Crystal & Space group & Case & Functional & Remark & Result & measured \\
\hline
monoclinic Cs3Co2F9 & C2/c, monoclinic & - & r²SCAN+U & - & m_h* along [10−1] 17 m_e & - \\
Y2MnNiGe4 & Amm2 & - & r2SCAN meta-GGA & - & Fermi-level DOS projected onto Y 4d orbitals (per eV per Y atom) 0.54; Fermi-level DOS projected onto Mn 3d orbitals (per eV per Mn atom) 0.97; Fermi-level DOS projected onto Ni 3d orbitals (per eV per Ni atom) 0.48; Fermi-level DOS projected onto Ge 4s orbitals (per eV per Ge atom) 0.060; Fermi-level DOS projected onto Ge 4p orbitals (per eV per Ge atom) 0.24 & - \\
trigonal Ti2Ni3Zn & P-3m1, trigonal & - & r2SCAN meta-GGA & - & calculated density 7.35 g cm⁻³; E_compound − E_competing phases 28 meV per atom; energy of cohesion 4.52 eV/atom; D(E_F) 0.76 per eV per atom & - \\
B3 MgTe & - & +1% uniaxial strain along [001] & HSE06 hybrid DFT & - & theoretical electronic band gap 3.2 eV & unstrained MgTe (F-43m): band gap = 3.5 eV (quoted in the Experimental column of Table 1) \\
rhombohedral LaNiO3 & - & - & r2SCAN meta-GGA & - & compression modulus 187 GPa & bulk modulus = 188 GPa (powder, room-temperature measurement) \\
cubic TiTa3C4 & Pm-3m, cubic & - & PBEsol with spin–orbit coupling & - & highest phonon energy ħω_max 90 meV & - \\
tetragonal Ba8AuSb5 & I-4, tetragonal & - & r²SCAN+rVV10 & - & number of electrons in occupied 5p states per Sb atom 4.9; centroid of the occupied Sb 5p PDOS (E_VBM = 0) -0.85 eV & - \\
NbFe6Al5 & Immm & - & r2SCAN meta-GGA & - & ΔE_f -0.2 eV/atom & - \\
cubic YAuZnIn & F-43m, cubic & - & r2SCAN meta-GGA & - & 400–700 nm absorption cross section per volume of a sphere in water in the small-particle limit 17 μm²/μm³; 700–1350 nm absorption cross section per volume of a sphere in water in the small-particle limit 3.5 μm²/μm³ & - \\
rhombohedral Na2Pb(SeO4)2 & R-3m, rhombohedral & - & r²SCAN shifted to the HSE06 gap with spin–orbit coupling & - & long-wavelength limit of the optical refractive index n_∞ 1.82; electronic part of the relative permittivity (ε_el) 3.33; refractive index at 589 nm 1.86; birefringence in the long-wavelength limit 0.005; optical birefringence at 589 nm 0.003; Abbe value 36 & - \\
monoclinic Tl3La2HoS6 & C2/m, monoclinic & - & r²SCAN+rVV10 & - & effective hole mass along the ab-plane normal 0.26 m_e; a-axis hole effective mass 0.60 m_e; effective mass of holes in the b direction 0.61 m_e & - \\
BaSbF5 & Pbcm & - & r2SCAN meta-GGA & - & Pugh's ratio B/G 1.68; longitudinal sound velocity 3.35 km/s; transverse acoustic velocity 1.93 km/s; v_m 2.14 km/s; Debye temperature (Θ_D) 246 K; minimum lattice contribution to the thermal conductivity 0.59 W m-1 K-1 & - \\
C44H22F4N4 & P-1 & - & r²SCAN+rVV10 & - & average C Bader charge 0.14 e; average H Bader charge 0.06 e; average N Bader charge -1.22 e; average F Bader charge -0.67 e & - \\
β-CdC2O4 & - & hole-type charge carriers & r²SCAN with spin–orbit coupling & - & largest ratio of power factor to scattering time at 300 K 27 ×10¹⁰ W/(m K² s); largest ratio of power factor to scattering time at 600 K 44 ×10¹⁰ W/(m K² s); largest ratio of power factor to scattering time at 900 K 53 ×10¹⁰ W/(m K² s) & - \\
monoclinic Ac2ScCrO6 & P21/c, monoclinic & - & r²SCAN+U & - & shortest Cr–O distance 1.99 Å; shortest Sc–O distance 2.08 Å; shortest Ac–O distance 2.53 Å & - \\
trigonal PdZn2F6 & P-31m, trigonal & neutral Xe at an interstitial site, 27-atom cell & r2SCAN meta-GGA & - & largest displacement magnitude among host-lattice atoms 3.086 Å & - \\
LiNiCr4Se8 & F-43m & - & r2SCAN meta-GGA & - & ΔE_f -0.8 eV/atom & - \\
bertrandite Be4Si2O7(OH)2 & - & - & r2SCAN meta-GGA & - & G 79.2 GPa; modulus of elasticity 176 GPa; Poisson's ratio 0.11; calculated density 2.62 g cm⁻³; incompressibility K 72.9 GPa; A^U 0.38 & density = 2.6 g/cm³ (bertrandite, 298 K), bulk modulus = 70 GPa (bertrandite, single crystal, isothermal, static compression) \\
monoclinic KMgCuS2 & P2/c, monoclinic & at 4.5 GPa & r2SCAN meta-GGA & - & frequency of the lowest Γ-point optical mode (negative values denote imaginary frequencies) 24.25 1/cm & - \\
Fe3Al2Si4 & Cmcm & 57Fe Mössbauer spectrum & r2SCAN meta-GGA & - & site-averaged ⁵⁷Fe isomer shift δ_IS referenced to bcc iron 0.09 mm/s & - \\
orthorhombic SiSe2 & - & - & HSEsol & - & theoretical electronic band gap 2.8 eV & SiSe2 (phase not stated): band gap = 2.4 eV \\
RbGe3TaO9 & P-6c2 & - & r2SCAN meta-GGA & - & vibrational free energy at 50 K 71 meV per atom; vibrational free energy at 100 K 69 meV per atom; vibrational free energy at 200 K 57 meV per atom; vibrational free energy at 298 K 38 meV per atom; vibrational free energy at 600 K -55 meV per atom; vibrational free energy at 1000 K -233 meV per atom & - \\
cubic ScMoMn4 & F-43m, cubic & - & r2SCAN meta-GGA & - & interband contribution to ε_2 at 0.5 eV 60; interband contribution to ε_2 at 0.75 eV 44; interband contribution to ε_2 at 1 eV 39; interband contribution to ε_2 at 1.25 eV 34; interband contribution to ε_2 at 1.5 eV 31; interband contribution to ε_2 at 2 eV 26 & - \\
tetragonal Nb5Ge2As & I4/mcm, tetragonal & - & r2SCAN meta-GGA & - & real part ε_1 of the complex permittivity for 633 nm light 0.57; imaginary part of the dielectric function at 633 nm 19 & - \\
rhombohedral Ca2AsBr(0001) & R-3m, rhombohedral & - & r²SCAN+rVV10 & - & surface energy 0.5 J m-2 & - \\
K2S2O6 & P321 & - & r2SCAN meta-GGA & - & NLO coefficient d_powder 0.05 pm/V; maximum second-order NLO coefficient d for co-polarized fundamental and SH waves 0.07 pm/V; Miller coefficient 0.028 pm/V & - \\
tetragonal Nb4VNi4P4 & I4/m, tetragonal & - & r2SCAN meta-GGA & - & interband contribution to ε_2 at 0.5 eV 60; interband contribution to ε_2 at 0.75 eV 50; interband contribution to ε_2 at 1 eV 44; interband contribution to ε_2 at 1.25 eV 33; interband contribution to ε_2 at 1.5 eV 28; interband contribution to ε_2 at 2 eV 21 & - \\
monoclinic Ca2AsPO7 & Cm, monoclinic & - & r2SCAN meta-GGA & - & electron band mass 0.59 m_e & - \\
Co3Ga & P63/mmc & - & r2SCAN meta-GGA & - & resistivity–mean free path product along the worst axis 7.96 ×10⁻¹⁶ Ω m²; transport spin polarization P_t 60 % & - \\
paraelectric LiTaO3 & - & - & vdW-DF & doubtful & electron band mass 0.63 m_e & - \\
cubic Ag7Pt & Fm-3m, cubic & - & DFT (PBEsol) & - & mean density of states in a window of roughly ±0.2 eV centred on E_F 0.234 states/eV per atom; VRH shear modulus G 46.08 GPa; polycrystalline Young's modulus (Hill) 124.5 GPa; second-order elastic constant C11 172.9 GPa; second-order elastic constant C12 121.3 GPa; second-order elastic constant C44 67.98 GPa & - \\
La2SeSF2 & P4mm & at 600 K & r2SCAN meta-GGA & - & a-axis lattice thermal conductivity 1.8 W m-1 K-1; lattice thermal conductivity along the b axis 1.8 W m-1 K-1; c-axis lattice thermal conductivity 1.6 W m-1 K-1 & - \\